First-principles data

[PBEsol, quasi-harmonic to first order, at constant pressure, with the electrons' part, if any] SrAu4In2 [I4/mmm]: heat capacity at constant pressure at 300 K by PBEsol = 185.5 J/(mol K)
[PBEsol, quasi-harmonic to first order, at constant pressure, with the electrons' part, if any] ScB2C2 [Pbcn]: heat capacity at constant pressure at 300 K by PBEsol = 67.5 J/(mol K)
[PBEsol, quasi-harmonic to first order, at constant pressure] La(CN2)F [Cmcm]: heat capacity at constant pressure at 300 K by PBEsol = 94.0 J/(mol K)
[PBEsol, quasi-harmonic to first order, at constant pressure, with the electrons' part, if any] LuZn12 [I4/mmm]: heat capacity at constant pressure at 300 K by PBEsol = 326 J/(mol K)
[PBEsol, quasi-harmonic to first order, at constant pressure] MgMo2O7 [R-3]: heat capacity at constant pressure at 300 K by PBEsol = 185 J/(mol K)
[PBEsol, quasi-harmonic to first order, at constant pressure, with the electrons' part, if any] MoZn9 [R-3m]: heat capacity at constant pressure at 300 K by PBEsol = 250 J/(mol K)
[PBEsol, quasi-harmonic to first order, at constant pressure, with the electrons' part, if any] Li3TbTl4 [Im-3m]: heat capacity at constant pressure at 300 K by PBEsol = 199.2 J/(mol K)
[PBEsol, quasi-harmonic to first order, at constant pressure] NaDyPb2 [P4/mmm]: heat capacity at constant pressure at 300 K by PBEsol = 103.2 J/(mol K)
[PBEsol, quasi-harmonic to first order, at constant pressure, with the electrons' part, if any] TbNi2Sn [Fm-3m]: heat capacity at constant pressure at 300 K by PBEsol = 103.2 J/(mol K)
[PBEsol, quasi-harmonic to first order, at constant pressure, with the electrons' part, if any] rock salt CaS: heat capacity at constant pressure at 300 K by PBEsol = 46.8 J/(mol K); vs experiment: heat capacity = 47.4 J/(mol K) (300 K)
[PBEsol, quasi-harmonic to first order, at constant pressure, with the electrons' part, if any] RbMoRe2As3 [P21/m]: heat capacity at constant pressure at 300 K by PBEsol = 168.0 J/(mol K)
[PBEsol, quasi-harmonic to first order, at constant pressure, with the electrons' part, if any] Ba2Ag3Ge5 [P-4m2]: heat capacity at constant pressure at 300 K by PBEsol = 252 J/(mol K)
[PBEsol, quasi-harmonic to first order, at constant pressure] scheelite LuPO4: heat capacity at constant pressure at 300 K by PBEsol = 101.4 J/(mol K); vs experiment: LuPO4 (I41/amd): heat capacity = 99.72 J/(mol K) (298.15 K, fit to adiabatic and drop calorimetry)
[PBEsol, quasi-harmonic to first order, at constant pressure] LaTbC4 [C2/m]: heat capacity at constant pressure at 300 K by PBEsol = 118.2 J/(mol K)
[PBEsol, quasi-harmonic to first order, at constant pressure, with the electrons' part, if any] BaNi2Ge2 [Pnma]: heat capacity at constant pressure at 300 K by PBEsol = 120.5 J/(mol K)
[PBEsol, quasi-harmonic to first order, at constant pressure] Ti2CP [P63/mmc]: heat capacity at constant pressure at 300 K by PBEsol = 80.4 J/(mol K)
[PBEsol, quasi-harmonic to first order, at constant pressure, with the electrons' part, if any] Ba2SrWO6 [C2/m]: heat capacity at constant pressure at 300 K by PBEsol = 210 J/(mol K)
[PBEsol, quasi-harmonic to first order, at constant pressure, with the electrons' part, if any] RbLuF4 [P21/m]: heat capacity at constant pressure at 300 K by PBEsol = 138.0 J/(mol K)
[PBEsol, quasi-harmonic to first order, at constant pressure, with the electrons' part, if any] Ca2MgNi3N3 [P42/mmc]: heat capacity at constant pressure at 300 K by PBEsol = 186.3 J/(mol K)
[PBEsol, quasi-harmonic to first order, at constant pressure, with the electrons' part, if any] Ac4Ir3 [I-43d]: heat capacity at constant pressure at 300 K by PBEsol = 178.5 J/(mol K)
[PBEsol, quasi-harmonic to first order, at constant pressure, with the electrons' part, if any] Ta4W3 [I4/mmm]: heat capacity at constant pressure at 300 K by PBEsol = 172.9 J/(mol K)
[PBEsol, quasi-harmonic to first order, at constant pressure, with the electrons' part, if any] YbU2ON2 [I4/mmm]: heat capacity at constant pressure at 300 K by PBEsol = 136.8 J/(mol K)
[PBEsol, quasi-harmonic to first order, at constant pressure, with the electrons' part, if any] ZrSi [Fm-3m]: heat capacity at constant pressure at 300 K by PBEsol = 44.6 J/(mol K)
[PBEsol, quasi-harmonic to first order, at constant pressure, with the electrons' part, if any] Cu2Si3P5 [C2]: heat capacity at constant pressure at 300 K by PBEsol = 212 J/(mol K)
[PBEsol, quasi-harmonic to first order, at constant pressure, with the electrons' part, if any] LiSrSF [P4/nmm]: heat capacity at constant pressure at 300 K by PBEsol = 90.4 J/(mol K)
[PBEsol, quasi-harmonic to first order, at constant pressure, with the electrons' part, if any] Li3Ru6Zn2P6 [I4/mmm]: heat capacity at constant pressure at 300 K by PBEsol = 381 J/(mol K)
[PBEsol, quasi-harmonic to first order, at constant pressure, with the electrons' part, if any] Ca4Sb3 [I-43d]: heat capacity at constant pressure at 300 K by PBEsol = 176.4 J/(mol K)
[PBEsol, quasi-harmonic to first order, at constant pressure, with the electrons' part, if any] ordered NaTa0.5Nb0.5O3 [R3]: heat capacity at constant pressure at 300 K by PBEsol = 99.0 J/(mol K)
[PBEsol, quasi-harmonic to first order, at constant pressure, with the electrons' part, if any] ThMn2B6 [Immm]: heat capacity at constant pressure at 300 K by PBEsol = 147.6 J/(mol K)
[PBEsol, quasi-harmonic to first order, at constant pressure, with the electrons' part, if any] La3TiBi5 [P63/mcm]: heat capacity at constant pressure at 300 K by PBEsol = 226.8 J/(mol K)
[PBEsol, quasi-harmonic to first order, at constant pressure, with the electrons' part, if any] NiSi3P3 [Imm2]: heat capacity at constant pressure at 300 K by PBEsol = 144.9 J/(mol K)
[PBEsol, quasi-harmonic to first order, at constant pressure, with the electrons' part, if any] La3Po4 [Cmmm]: heat capacity at constant pressure at 300 K by PBEsol = 176.4 J/(mol K)